First-principles data

tetragonal Sr2NiPt3Al4 (space group P-4m2)
functional: r²SCAN
unscreened plasma energy of the conduction electrons: 4.62 eV
minimum unscreened plasma energy over polarizations: 3.49 eV
position of the lowest plasmon resonance: 13.71 eV
localised surface plasmon Q factor (−ε1/ε2) for 633 nm light: 0.58
total solar absorptance of an opaque surface: 32 %
VLT (10 nm film): 31 %

rhombohedral Cs2LiGa3F12 (space group R-3m)
functional: r²SCAN shifted to the HSE06 gap
ordinary refractive index at 589 nm: 1.46
nc(589 nm): 1.48

tetragonal Li2CuF4 (space group P4122)
functional: r²SCAN
magnetization M: 0.00 μB/atom

orthorhombic YSc4Zr (space group Amm2), (001) slab
functional: r²SCAN
E_surf: 1.15 J m-2

K2Se3 (space group Cmc21)
functional: GW (G0W0@r²SCAN)
theoretical minimum direct band gap: 2.08 eV
QP weight at the VBM: 0.73
quasiparticle residue at the bottom of the conduction band: 0.76
theoretical band gap with SOC: 1.99 eV
theoretical lowest direct energy gap with spin–orbit effects: 2.06 eV

tetragonal Ba4PbO5 (space group I4/m)
functional: SCAN+rVV10
remark: doubtful
electron band mass: 0.60 m₀

cubic YbPt (space group Pm-3m), biaxial ε∥ = -1.2%, (111) plane
functional: PET-OMat-S (machine-learned potential)
E(ε) − E(0): 3.332 meV per atom
half-trace of the in-plane stress tensor (compression negative): -2.189 GPa

tetragonal Pd7ZnSb2Te2 (space group I4/mmm)
functional: r²SCAN
volume-normalised absorption cross-section of a small spherical particle in water over 400–700 nm: 20 μm²/μm³
volume-normalised absorption cross-section of a small spherical particle in water over 700–1350 nm: 3.6 μm²/μm³

triclinic C10H11NO2S (space group P-1)
functional: r²SCAN+SOC
valence-band spin-splitting energy: 0.00 meV
spin-splitting coefficient αVB: 0.00 eV Å
conduction band spin-splitting energy: 0.00 meV
CB spin-splitting coefficient α: 0.00 eV Å

Sr3Cu2O4F2 (space group I4/mmm)
functional: HSE06
theoretical Eg: 2.57 eV

Ho3NSe3 (space group C2/c)
functional: r²SCAN
remark: 4f levels left out
E_above_hull: 0.0 meV per atom
crystallographic density Dx: 7.41 g/cm³

monoclinic Sr3(PO4)2 (tristrontium phosphate) (space group P21/c)
functional: r²SCAN
electron effective mass me* at 13° from the (001) normal: 0.53 m₀
me* at 13° from a: 0.57 m₀
conduction-band effective mass along b: 0.59 m₀

largely disordered Ca3Hf on amorphous ZrO2 with 2 O/nm² between them
functional: r²SCAN
remark: a learned potential made the glass
vacuum work function of the separated metal slab: 2.946 eV
work of separation W_sep without relaxation: 4.152 J m-2

rhombohedral CaLa2TiO6 (space group R3)
functional: SevenNet-l3i5 (machine-learned potential)
average volume per atom: 14.1 A^3/atom

tetragonal Y2Co3CuGe4 (space group P-4m2)
functional: r²SCAN
Ge 4s orbital occupancy per atom: 1.4
band center ε_4s − EF of occupied Ge states: -9.11 eV
Ge 4p orbital occupancy per atom: 3.1
band center ε_4p − EF of occupied Ge states: -3.42 eV

Ca3Co2O6 (space group C2/c), (11-1) surface, ending in 2 Ca over 2 O
functional: r²SCAN+U
shift of the outer Ca atoms toward the vacuum, relative to the slab midplane: -0.23 Å

monoclinic Yb2Te4O11 (space group C2/c)
functional: r²SCAN
mh* (∥ c): 1.4 m₀
hole effective mass along a*: 6.2 m₀
m*h,b: 8.6 m₀

DyBi2O4I (space group P4/mmm), Fe on Dy's site
functional: r²SCAN with HSE06 band edges
ZPL (h⁺ capture at q = -1): 1.60 eV
relaxation energy for hole capture in charge state -1: 0.58 eV
average phonon energy ⟨ħω⟩ for hole trapping at a defect of charge -1: 55 meV
lower limit on the Huang–Rhys factor for hole capture by a center of charge -1: 10.5
classical activation energy for non-radiative capture of a hole by the defect with charge -1: 0.45 eV
free-to-bound emission peak (radiative hole capture, initial q = -1): 1.02 eV

BaCd2P2 (space group P-3m1), at 300 K
functional: r²SCAN+rVV10
cubic anharmonic force as a percentage of the harmonic force at classical thermal displacements: 22
4ph percentage of the scattering rate of heat-carrying modes: 17
Wigner coherence term as a percentage of total κL: 1

orthorhombic Ca2SnO4 (dicalcium stannate) (space group Imma)
functional: r²SCAN
C11: 203 GPa
C12: 59.6 GPa
C13: 88.6 GPa
C22: 159 GPa
C23: 106 GPa
C33: 167 GPa

hexagonal CrN2 (chromium dinitride) (space group P63/mmc)
functional: r²SCAN
rigidity modulus: 250 GPa
Young modulus: 604 GPa
Poisson's ratio (μ): 0.21
crystallographic density Dx: 5.69 g/cm³
bulk modulus B: 327 GPa
elastic anisotropy index Aᵁ: 0.65
observed: bulk modulus 286 GPa (in situ high-pressure X-ray diffraction)

orthorhombic Mg2ZnGa (space group Amm2)
functional: r²SCAN
energy width ΔE of the hyperbolic window: 0.32 eV
mean imaginary dielectric constant ε₂ due to interband transitions at wavelengths of 800 to 2500 nm: 19

layered perovskite distrontium titanate, biaxial ε∥ = +1.5%, (110) plane
functional: rigid-ion Morse (force field)
frequency of the lowest Γ-point optical mode (negative values denote imaginary frequencies): 99.27 cm⁻¹

CrB-type LaGa (space group Cmcm), (110) surface, ending in La over Ga
functional: r²SCAN
E_surf: 1.15 J m-2

UCo2P2 (space group P4/nmm)
functional: HSE06
electronic DOS in a window of about ±0.2 eV centered on the Fermi energy: 0.257 states/eV per atom
spin polarization near EF: 15.16 %
maximum spin magnetic moment on a single atom: 1.837 μ_B

trigonal Ca4Sb2O9 (space group P-3c1)
functional: HSE06
magnetization M: 0.00 μB/atom

orthorhombic La3Ir3Ga2 (space group Cmcm)
functional: r²SCAN
product of resistivity and electron mean free path along the least favourable axis: 61.1 ×10⁻¹⁶ Ω m²

monoclinic Bi3CrSe6 (space group P21/m)
functional: r²SCAN+rVV10
magnetization M: 0.00 μB/atom

orthorhombic NiAg (space group Pmma)
functional: PBEsol
bulk modulus B0: 157 GPa

orthorhombic ScNbPd2Sn2 (space group Pmn21)
functional: r²SCAN
Sc RMS displacement per axis at 0 K: 0.044 Å
Nb RMS displacement per axis at 0 K: 0.034 Å
Pd RMS displacement per axis at 0 K: 0.035 Å
Sn RMS displacement per axis at 0 K: 0.034 Å

tetragonal Ti2MnPd9 (space group P4/mmm)
functional: r²SCAN+SOC
spin magnetization: 0.29 T

triclinic Ag3CuZnBeSi2Se7S (space group P1), donors: 10, acceptors: 10, bias: 0.3
functional: HSE06 with spin-orbit coupling, on the junction's k-mesh
theoretical SOC-included band gap of the junction's host crystal: 2.22 eV